Calculated properties

* indium orthoniobate (InNbO4) (P2/c), +3% shear strain between [100] and [010]: PET-MAD-S 1.6 (machine-learned potential) total energy per atom referenced to zero strain 1.731 meV per atom, shear stress 1.602 GPa
* Cu4Ni3Ge2 (P-62m): r2SCAN optical absorption per unit volume of a small spherical particle in water between 400 and 700 nm 20 μm²/μm³, optical absorption per unit volume of a small spherical particle in water between 700 and 1350 nm 4.2 μm²/μm³
* thulium sesquioxide (Tm2O3) (R-3c), temperature: 300: r2SCAN largest principal value of the r2SCAN BTE lattice thermal conductivity tensor at 300 K 15.32 W/m·K, r2SCAN-BTE orientationally averaged lattice thermal conductivity at 300 K in the isotopically pure limit 15.01 W/m·K, Γ_4ph/Γ_total of heat-carrying phonons at 300 K (r2SCAN, BTE) 4.0 %, phonon mean free path at 50% cumulative lattice thermal conductivity at 300 K (BTE, r2SCAN) 136.7 nm, a-axis lattice thermal conductivity at 300 K (r2SCAN, phonon BTE) 15.32 W/m·K, component of the lattice thermal conductivity tensor along b at 300 K (DFT-r2SCAN, BTE) 15.32 W/m·K [measured: Tm2O3 (Ia-3): thermal conductivity = 9.64 W/(m K) (300 K)]
* TaCuO3F (P-1): r2SCAN+U Ta NQCC (absolute value) 1063 MHz, position of the highest-frequency peak in the tantalum NQR spectrum 226 MHz, electric field gradient V_zz at F 8.29 ×10²¹ V/m², fluorine electric field gradient (EFG) asymmetry parameter 0.71